DFT results

Within GGA-PBE, β-MgPd3 is found to have a volume of 15.6 Å3/atom. Within r²SCAN, Eu2ZrNb2O10 (space group I41/a) is found to have a volume of 12.4 Å3/atom. rhombohedral MgGeN2 (space group R-3m) (-1.5% biaxial strain parallel to (0001)) was studied in GGA-PBEsol, where its volume equals 9.2 Å3/atom. In the lab, unstrained SnO2 (P42/mnm) shows a volume of 11.91 Å³/atom (diffraction). rutile SnO2 (-2% biaxial strain parallel to (001)) was studied in rigid-ion Morse (force field), where its volume equals 11.6 Å3/atom.